Computed values

When orthorhombic CuBSeS (space group I2$_1$2$_1$2$_1$) (temp. 300 K) is calculated with DFT (r2SCAN), the lattice thermal conductivity is 6.9 W/(m K), the lattice contribution to thermal conductivity in the isotopically pure limit is 7.0 W/(m K), the lattice thermal conductivity including grain-boundary scattering (100 nm grains) is 3.2 W/(m K), the lattice thermal diffusivity (D$_{lat}$) is 3.1 mm²/s, the isochoric heat capacity Cv is 2.21 MJ/(m³ K) and the heat-capacity-weighted anharmonic phonon linewidth as a percentage of frequency is 1.9.
Experiment gives CuAl (C2/m) a volume of 14.03 Å³/atom (diffraction). We ran DFT (PBEsol) on eta2-CuAl and found that its volume per atom is 13.6 Å3/atom.
We ran DFT (r2SCAN) on orthorhombic Y$_2$CoCu (space group Amm2) and found that its DOS at the Fermi level is 0.70 per eV per atom.
We ran r2SCAN+U on tetragonal K$_2$NiO$_2$ (space group I4/mmm) (temp. 300 K) and found that its lattice thermal conductivity is 3.8 W/(m K), its lattice contribution to thermal conductivity in the isotopically pure limit is 3.8 W/(m K), its lattice thermal conductivity including grain-boundary scattering (100 nm grains) is 3.0 W/(m K), its lattice thermal diffusivity (D$_{lat}$) is 2.1 mm²/s, its isochoric heat capacity Cv is 1.84 MJ/(m³ K) and its heat-capacity-weighted anharmonic phonon linewidth as a percentage of frequency is 3.9.
We ran r2SCAN with HSE06 band edges on the $\mathrm{Zn_{i}}$ defect in cubic diamond (carbon) (in the growth limit that most favours this defect) and found that its formation energy in the +2 charge state with the Fermi level at the valence band maximum is 16.01 eV, its formation energy in the +1 charge state with the Fermi level at the valence band maximum is 17.67 eV, its formation energy in the 0 charge state with the Fermi level at the valence band maximum is 20.71 eV, its formation energy in the -1 charge state with the Fermi level at the valence band maximum is 24.37 eV and its formation energy in the -2 charge state with the Fermi level at the valence band maximum is 29.80 eV.
We ran the study of a defect (r2SCAN, against HSE06's band edges) on the $\mathrm{H_{i}}$ defect in rhombohedral YCu$_2$ScTe$_2$Se$_2$ (space group R3m) and found that its ΔE$_f$ of the defect at midgap under optimal growth conditions for its formation is 1.25 eV.
When tetragonal LaAgGa$_6$ (space group P4/mmm) is calculated with DFT (r2SCAN), the partial DOS of La 5d states at E$_F$ per eV and La atom is 0.27, the partial DOS of La 4f states at E$_F$ per eV and La atom is 0.14, the partial DOS of Ag 4d states at E$_F$ per eV and Ag atom is 0.026, the partial DOS of Ga 4s states at E$_F$ per eV and Ga atom is 0.050 and the partial DOS of Ga 4p states at E$_F$ per eV and Ga atom is 0.15.
We ran hybrid DFT (HSE06) on the $\mathrm{Ga_{Mg}}$–$\mathrm{B_{Mg}}$ complex in cubic MgO (magnesium monoxide) (space group Fm$\bar{3}$m) (remark: B_Mg–Ga_Mg(-3) has rearranged away from the named sites; the host may rearrange around B_Mg–Ga_Mg(-3); some electrons of B_Mg–Ga_Mg(-3) may be the host's own) and found that its net magnetic moment of the defect with charge -3 is 1 Bohr magnetons.
We ran DFT (r2SCAN) on the $\mathrm{Y_{La}}$–$\mathrm{N_{O}}$ complex in hexagonal lanthanum sesquioxide (space group P$\bar{3}$m1) and found that its binding energy E$_b$ for $\mathrm{N_{O}}^{×}$ + $\mathrm{Y_{La}}^{×}$ -> ($\mathrm{N_{O}}$-$\mathrm{Y_{La}}$)$^{×}$ (> 0 is attractive) is 0.05 eV and its binding energy E$_b$ for $\mathrm{N_{O}}$′ + $\mathrm{Y_{La}}^{×}$ -> ($\mathrm{N_{O}}$-$\mathrm{Y_{La}}$)′ (> 0 is attractive) is -0.02 eV.
We ran DFT (r2SCAN) on NbPd9Ag2 (space group P4/mmm) (remark: metallic, and in good metals electrons carry most of the heat) and found that its Pugh's ductility index (B/G) is 2.98, its speed of sound (longitudinal) is 4.67 km s⁻¹, its transverse elastic wave velocity v$_t$ is 2.25 km s⁻¹, its average sound velocity is 2.53 km s⁻¹, its θ$_{Debye}$ is 302 K and its lower limit of lattice thermal conductivity is 0.82 W/(m K).
In the lab, EuSe (Fm-3m) shows a C11 of 116 GPa (cubic, 77 K) and a C12 of 12 GPa (cubic, 77 K). We ran revPBE on rock-salt europium monoselenide and found that its isotropic shear modulus is 29.4 GPa, its E (polycrystalline average) is 70.4 GPa, its polycrystalline Poisson's ratio ν is 0.199, its C$_{11}$ is 98.8 GPa, its C$_{12}$ is 9.1 GPa and its C$_{13}$ is 9.1 GPa.
We ran r2SCAN+U shifted to the HSE06 gap on langbeinite-type Cs$_2$Ni$_2$Mo$_3$O$_{12}$ and found that its direct absorption onset at α = 10 μm⁻¹ is 5.34 eV, its absorption coefficient at 589 nm from direct transitions is 0.00 per μm and its maximum theoretical PV efficiency for a 0.5-micrometer-thick absorber (direct absorption only) is 0.0 %.
We ran DFT (r2SCAN) on rhombohedral CrZrSe$_3$ (space group R$\bar{3}$) and found that its η$_Q$(Se) is 0.10.
When holes in NaNbS2 (space group P63/mmc) is calculated with r2SCAN+SOC (remark: The undoped crystal's own electrons and holes change the coefficient by 10 μV/K or more up to 10¹⁹ per cm³ at 900 K, and the second set's often at heavier doping and lower temperature too. Those values hang on the gap, and on giving electrons and holes the same relaxation time. r2SCAN usually makes a gap too narrow. HSE06 gives these bands a gap of 1.12 eV), the thermopower S with 1e+19 carriers/cm³ at 900 K is 376 μV/K, the thermopower S with 1e+20 carriers/cm³ at 900 K is 213 μV/K and the thermopower S with 1e+21 carriers/cm³ at 900 K is 119 μV/K.
When monoclinic AlSeCl (space group C2/m) is calculated with r2SCAN+rVV10 shifted to the HSE06 gap, the direct absorption onset at α = 1 μm⁻¹ is 4.79 eV, the calculated excess of the optical onset over the energy gap is 0.57 eV, the direct absorption onset at α = 10 μm⁻¹ is 5.28 eV, the absorption coefficient at 589 nm from direct transitions is 0.00 per μm and the maximum theoretical PV efficiency for a 0.5-micrometer-thick absorber (direct absorption only) is 0.0 %.
When tetragonal Rh$_2$FeAl (space group P4/mmm) is calculated with DFT (r2SCAN), the magnitude of e²qQ/h at the Al site is 1.36 MHz and the highest pure quadrupole resonance frequency of aluminum is 0.409 MHz.
When rhombohedral ScInO$_3$ (space group R$\bar{3}$) is calculated with DFT (r2SCAN), the electron polaron coupling constant α is 1.50, the electron polaron binding energy is 119 meV, the effective mass of the electron polaron is 0.62 m_0, the Fröhlich α (holes) is 3.40 and the hole polaron binding energy is 277 meV.
We ran DFT (r2SCAN) on hexagonal TiPtZn (space group P$\bar{6}$2m) and found that its electric field gradient (EFG) V$_{zz}$ at titanium nuclei is -1.71 ×10²¹ V/m², its η$_Q$(Ti) is 0.15, its magnitude of e²qQ/h at the Ti site is 10.2 MHz, its highest pure quadrupole resonance frequency of titanium is 2.18 MHz, its electric field gradient (EFG) V$_{zz}$ at zinc nuclei is 4.46 ×10²¹ V/m² and its η$_Q$(Zn) is 0.37.
We ran DFT (r2SCAN) on Np-237 Moessbauer spectrometry of trigonal K$_3$Ag$_2$NpCl$_9$ (space group P$\bar{3}$m1) and found that its Np Mössbauer isomer shift with respect to NpAl$_2$ is -1 mm/s.
When Nb$_{21}$S$_8$(100) (I4/m) on YBO$_3$(100) (Cmcm) is calculated with r2SCAN+rVV10 (remark: this method failed a lab check: work of separation), the separation work is 1.31 J/m^2.
We ran MS-PBEl on 211 MAX phase Ta$_2$AlC (-2% biaxial strain parallel to (11$\bar{2}$0)) and found that its density of states within about 0.2 eV of the Fermi energy is 0.316 states/eV per atom, its strain energy is 14.10 meV per atom and its mean biaxial stress (tension positive) is -7.775 GPa.
We ran r2SCAN+rVV10 with HSE06 band edges on GdVO$_4$(100) (I4$_1$/amd) contacted by Al(111) (Fm$\bar{3}$m) (remark: this method failed a lab check: a barrier's change between two metals on one substrate; 4f levels left out) and found that its electron Schottky barrier is 0.394 eV and its hole Schottky barrier is 4.07 eV.
When CaAs2O6 (space group P-31m) is calculated with hybrid DFT (HSE06), the calculated minimum direct band gap is 6.09 eV and the calculated SOC-corrected band gap is 5.78 eV.
When orthorhombic ordered RhGa$_{0.5}$Al$_{0.5}$ (space group Pmma) is calculated with DFT (r2SCAN), the electric field gradient (EFG) V$_{zz}$ at gallium nuclei is -0.71 ×10²¹ V/m², the η$_Q$(Ga) is 0.15, the magnitude of e²qQ/h at the Ga site is 2.95 MHz, the highest pure quadrupole resonance frequency of gallium is 1.48 MHz, the electric field gradient (EFG) V$_{zz}$ at aluminum nuclei is 0.16 ×10²¹ V/m² and the η$_Q$(Al) is 0.86.